Within r2SCAN+rVV10 with HSE06 band edges, nitrogen substituting for selenium in β-indium(II) selenide (Δμ at the growth limit of lowest defect ΔHf) is found to have a defect formation energy E^f for a mid-gap Fermi level of 2.33 eV.
Ag2Mg2Sc5Zn (P4/mbm) was studied in r2SCAN meta-GGA, where its absorption cross section per particle volume (C_abs/V) for a small sphere immersed in water, 400 to 700 nm equals 24 μm²/μm³ and its absorption cross section per particle volume (C_abs/V) for a small sphere immersed in water, 700 to 1350 nm equals 5.9 μm²/μm³.
Within r2SCAN meta-GGA, Cu6GeNiS8 (F-43m) is found to have a saturation magnetization of 0.034 T and a spin polarization ratio at the Fermi level of -7 %.
Within r2SCAN+rVV10, GaLa2Sb (Cmcm) is found to have a calculated energy gap including spin-orbit interaction of 0.00 eV.
Within r2SCAN meta-GGA, Cr2CuNi9 (P4/mmm) is found to have a volume per atom of 11 A^3/atom.
Within OFR2, CsCl-type GaRh is found to have a volume per atom of 13 A^3/atom. Experiment gives it a volume of 13.55 Å³/atom (diffraction).
BaPdZn3 (Pm-3m) was studied in r2SCAN meta-GGA, where its ⟨V_Bader⟩(Ba) equals 28.6 Å³, its ⟨V_Bader⟩(Pd) equals 23.2 Å³ and its ⟨V_Bader⟩(Zn) equals 21.7 Å³.
CdPd2Y3 (P4/mmm) was studied in DFT (PBEsol), where its volume per atom equals 22 A^3/atom.
Within r2SCAN meta-GGA, SbTi3 (Pmmn) is found to have a DOS at EF of 0.77 per eV per atom.
Cd3Hg2S4Te (I-4m2) was studied in HSE06 hybrid DFT, where its calculated minimum direct band gap equals 0.67 eV and its calculated energy gap including spin-orbit interaction equals 0.49 eV.
Within r2SCAN with HSE06 band edges, terbium on the copper site in CuS7SnTb3 (P63) is found to have a non-4f unpaired-electron count for net charge +2 of 0.00, a non-4f unpaired-electron count for net charge +1 of 1 and a non-4f unpaired-electron count for net charge 0 of 0.00.
CuLuO3 (Pm-3m) was studied in SevenNet-0 (machine-learned potential), where its B0 equals 191 GPa.
MgS(100)/CaGe2O5(10-1) was studied in r2SCAN+rVV10, where its work of separation equals 1.09 J m⁻², its minimum distance across the interface d_min equals 1.96 angstrom and its interface dipole equals 0.79 eV.
Within r2SCAN meta-GGA, alpha-manganese monoselenide (Fm-3m) is found to have a mean atoms-in-molecules (AIM) charge on Mn of 1.19 e and a mean atoms-in-molecules (AIM) charge on Se of -1.19 e.
Ir3PtSb4Sr2 (P-4m2) was studied in r2SCAN meta-GGA, where its N_4d(EF) of Sr in states/(eV·Sr atom) equals 0.34, its N_5d(EF) of Ir in states/(eV·Ir atom) equals 0.57, its N_5d(EF) of Pt in states/(eV·Pt atom) equals 0.39, its N_5s(EF) of Sb in states/(eV·Sb atom) equals 0.028 and its N_5p(EF) of Sb in states/(eV·Sb atom) equals 0.34.
Within r2SCAN meta-GGA, Ga2GeNa2S6 (Fdd2) is found to have an abs(CQ) for Ga of 14.1 MHz, a highest zero-field quadrupole resonance frequency of the Ga nuclei of 7.51 MHz, a Vzz(Ge) of -1.40 ×10²¹ V/m², a η of the EFG at Ge of 0.22, an abs(CQ) for Ge of 6.63 MHz and a highest zero-field quadrupole resonance frequency of the Ge nuclei of 1.10 MHz.
Within HSE06 hybrid DFT, tungsten on the terbium site in BO9Tb3W (P63) (remark: 4f levels left out) is found to have a trap level Et − Ev (3+/2+) of 2.72 eV, a trap depth Ec − Et (3+/2+) of 2.14 eV, a trap level Et − Ev (2+/1+) of 3.65 eV, a trap depth Ec − Et (2+/1+) of 1.21 eV, a trap level Et − Ev (1+/0) of 3.82 eV and a trap depth Ec − Et (1+/0) of 1.04 eV.
BiCu2O2(AsO4) (Pnma) was studied in r2SCAN+U, where its volume per atom equals 12 A^3/atom.
Within r2SCAN + spin-orbit coupling, free holes in BiCaO3 (R3) (remark: The holes are so heavy that they may hop rather than move in bands, which the calculation assumes) is found to have a peak relaxation-time-normalized power factor at 300 K of 10 ×10¹⁰ W/(m K² s), a peak relaxation-time-normalized power factor at 600 K of 11 ×10¹⁰ W/(m K² s) and a peak relaxation-time-normalized power factor at 900 K of 10 ×10¹⁰ W/(m K² s).
Within r2SCAN+D4, Br2Cl6I3Sb (P-1) is found to have a total magnetic moment per atom of 0.0 μ_B/atom.
Within r2SCAN with HSE06 band edges, Li on Mg's site in Mg2GaPN4 (Pmn21) (remark: further charges may be stable) is found to have a zero-phonon transition energy for electron capture by the q = 0 defect of 3.05 eV, a lattice relaxation energy for electron capture by the 0 charge state of 0.62 eV, an average phonon energy ⟨ħω⟩ for electron trapping at a defect of charge 0 of 81 meV, a lower bound to the Huang-Rhys S factor for electron capture at a centre in charge state 0 of 7.6, a classical energy barrier to non-radiative electron capture by the defect in charge state 0 of 2.39 eV and a peak photon energy emitted if electron capture by the 0 charge state is radiative of 2.43 eV.
Within r2SCAN+rVV10, CaLa2Se3 (P-3m1) (remark: metallic, and in good metals electrons carry most of the heat) is found to have a r²SCAN Wiedemann-Franz electronic thermal conductivity κel at 300 K of 15 W/m-K, a B/G ratio of 1.82, a longitudinal wave speed cL of 4.50 km/s, a transverse sound velocity of 2.53 km/s, a Debye sound velocity vD of 2.82 km/s, a characteristic Debye temperature Θ of 278 K and a minimum lattice thermal conductivity of 0.59 W/m-K.
Within r2SCAN meta-GGA, IrLa4Rh2 (Fdd2) is found to have a Vzz(Rh) of -10.1 ×10²¹ V/m² and a η of the EFG at Rh of 0.23.
Free holes in La4O12Ti3 (R-3) was studied in HSE06 + spin-orbit coupling, where its thermopower S with 1e+18 carriers/cm³ at 300 K equals 679 μV K⁻¹, its thermopower S with 1e+19 carriers/cm³ at 300 K equals 482 μV K⁻¹, its thermopower S with 1e+20 carriers/cm³ at 300 K equals 294 μV K⁻¹ and its thermopower S with 1e+21 carriers/cm³ at 300 K equals 136 μV K⁻¹.
Within r2SCAN + spin-orbit coupling, CuFePd6 (P4/mmm) is found to have a Cu orbital moment for magnetization along the c axis of 0.004 Bohr magnetons and an orbital moment of Cu for a-axis magnetisation of 0.003 Bohr magnetons.
The (110) surface of zircon-type LuVO4 (I41/amd) (ending in 2 O over LuV, from the bulk band edges) was studied in HSE06 hybrid DFT, where its conduction band minimum below the vacuum level equals 4.6 eV.
Within DFT-LDA, TiOsCoGa (F-43m) is found to have an enthalpy of formation of -0.5 eV/atom.
Within r2SCAN meta-GGA, IrTi2Zn5 (Pbam) is found to have a ⟨V_Bader⟩(Ti) of 10.3 Å³, a ⟨V_Bader⟩(Ir) of 21.9 Å³ and a ⟨V_Bader⟩(Zn) of 14.7 Å³.
Within r2SCAN meta-GGA, B2Nb4PSn (P-6m2) is found to have a Nb 4d orbital occupancy per atom of 4.2, a Nb 4d-band center vs. EF (occupied states) of -2.98 eV, a Sn 5s orbital occupancy per atom of 1.4, a Sn 5s-band center vs. EF (occupied states) of -7.91 eV, a Sn 5p orbital occupancy per atom of 2.6 and a Sn 5p-band center vs. EF (occupied states) of -3.39 eV.
The Mössbauer hyperfine parameters of 119Sn in GaRh5Sn2 (Pbam) was studied in r2SCAN meta-GGA, where its Sn isomer shift δ (vs. CaSnO3 or SnO2) equals 1.35 mm/s, its QS(Sn) equals -0.70 mm/s, its Vzz(Sn) equals 8.20 ×10²¹ V/m² and its η of the EFG at Sn equals 0.42.
Within B3LYP, α-trizinc diphosphide (single point on the r2SCAN geometry) is found to have a calculated Eg of 1.4 eV. Experimentally, Zn3P2 (P42/nmc) has a band gap of 1.5 eV (tetragonal, direct).
Within r2SCAN meta-GGA, RhSnTa6 (Pm-3) is found to have an unscreened intraband plasma energy of 3.15 eV, a lowest plasmon energy ħω_pl of 20.31 eV, a −Re(ε)/Im(ε) at a wavelength of 633 nm of 0.27, a fraction of incident sunlight absorbed by an opaque specimen of 36 %, a visible light transmission (VLT) through a 10 nm film of 15 % and a mean ε2 over 800–2500 nm (interband only, no Drude term) of 47.